First-principles data

Formula  Symmetry  lab value  Method  Remark  Result
Ti2NiP2  P63/mmc  -  DFT-r2SCAN  -  E above hull 52 meV per atom; cohesive energy 5.31 eV per atom; DOS at the Fermi level 0.31 per eV per atom; Sommerfeld parameter γ from the bare DOS at E_F 3.60 mJ/(mol K²); calculated density 5.17 g/cm³
monoclinic AlNbO4  P2/c  AlNbO4 (C2/m): heat capacity = 98.88 J/(mol K) (polycrystal, 273 K, DSC)  DFT-r2SCAN  -  min. optical phonon freq. at Γ (imag. as negative) 156.6 cm⁻¹; orientation-averaged linear thermal expansion coefficient α_L(300 K) 4.337 ×10⁻⁶ K⁻¹; mean Gruneisen parameter ⟨γ⟩ (300 K) 0.962; C_p at 300 K 104.70 J/(mol K); entropy S at T = 298.15 K 83.04 J/(mol K)
tetragonal Mg8Rh  I4/mmm  -  DFT-r2SCAN  -  E above hull 65 meV per atom; cohesive energy 2.24 eV per atom; DOS at the Fermi level 0.31 per eV per atom; Sommerfeld parameter γ from the bare DOS at E_F 6.57 mJ/(mol K²); calculated density 2.72 g/cm³
monoclinic La3Si2O8Cl  C2/c  -  DFT-r2SCAN  -  phonon contribution to the entropy (T = 50 K) 28 J/(mol K); phonon contribution to the entropy (T = 100 K) 90 J/(mol K); phonon contribution to the entropy (T = 200 K) 207 J/(mol K); phonon contribution to the entropy (T = 298 K) 301 J/(mol K); phonon contribution to the entropy (T = 600 K) 504 J/(mol K); phonon contribution to the entropy (T = 1000 K) 672 J/(mol K)
monoclinic Ca2MgZn2  C2/c  -  DFT-r2SCAN  -  E above hull 9 meV per atom; cohesive energy 1.99 eV per atom; DOS at the Fermi level 0.62 per eV per atom; Sommerfeld parameter γ from the bare DOS at E_F 7.25 mJ/(mol K²); calculated density 3.11 g/cm³
orthorhombic Y2Zr5Ir3  Cmc21  -  DFT-r2SCAN  -  E above hull 38 meV per atom; cohesive energy 6.50 eV per atom; DOS at the Fermi level 0.96 per eV per atom; Sommerfeld parameter γ from the bare DOS at E_F 22.6 mJ/(mol K²); calculated density 9.18 g/cm³; DFT+SOC formation energy -0.692 eV per atom
monoclinic La3NiGa3  C2/m  -  DFT-r2SCAN  -  E above hull 58 meV per atom; cohesive energy 4.17 eV per atom; DOS at the Fermi level 0.77 per eV per atom; Sommerfeld parameter γ from the bare DOS at E_F 12.74 mJ/(mol K²); calculated density 6.58 g/cm³
tetragonal Co2AgAl  P4/mmm  -  PBEsol+DMFT  -  electronic specific heat coefficient C_el/T 48.72 mJ/(mol K²)
hexagonal W2Ti3C5  P-6m2  -  PBEsol+DMFT  -  electronic specific heat coefficient C_el/T 18.43 mJ/(mol K²)
tetragonal ordered ScW0.5Mo0.5  P4mm  -  PBEsol+DMFT  -  electronic specific heat coefficient C_el/T 3.230 mJ/(mol K²)
tetragonal Mn2Ni9Zn  P4/mmm  -  DFT-r2SCAN  -  E above hull 9 meV per atom; cohesive energy 4.32 eV per atom; DOS at the Fermi level 0.55 per eV per atom; Sommerfeld parameter γ from the bare DOS at E_F 15.6 mJ/(mol K²); calculated density 8.77 g/cm³
tetragonal Sr2Pd4Ge3Bi  P-4m2  -  DFT-r2SCAN  -  E above hull 60 meV per atom; cohesive energy 4.06 eV per atom; DOS at the Fermi level 0.45 per eV per atom; Sommerfeld parameter γ from the bare DOS at E_F 10.6 mJ/(mol K²); calculated density 8.06 g/cm³; DFT+SOC formation energy -0.652 eV per atom
hexagonal TiRuAl2  P-6m2  -  DFT-PBEsol  -  min. optical phonon freq. at Γ (imag. as negative) 138.4 cm⁻¹; orientation-averaged linear thermal expansion coefficient α_L(300 K) 8.491 ×10⁻⁶ K⁻¹; α_⊥c(300 K) 7.991 ×10⁻⁶ K⁻¹; CTE ∥ c at 300 K 9.490 ×10⁻⁶ K⁻¹; mean Gruneisen parameter ⟨γ⟩ (300 K) 1.478; C_p at 300 K 92.16 J/(mol K)
orthorhombic GdSn22SbO48  Cmm2  -  a learned potential, harmonic, at constant volume, without any electrons' part, on a structure that the potential relaxed and DFT didn't  -  MLIP harmonic C_V(298 K) 1310 J/(mol K)
delafossite PdCoO2  -  Sommerfeld coefficient = 1.28 mJ/(mol K²)  PBEsol+DMFT  -  electronic specific heat coefficient C_el/T 1.272 mJ/(mol K²)
a-In2O3–SiO2 (72.4 mol% In2O3, 27.6 mol% SiO2)  -  -  r2SCAN+rVV10  a learned potential made the glass  vibrational entropy (300 K) 2.54 k_B per atom; zero-point vibrational energy 67.8 meV per atom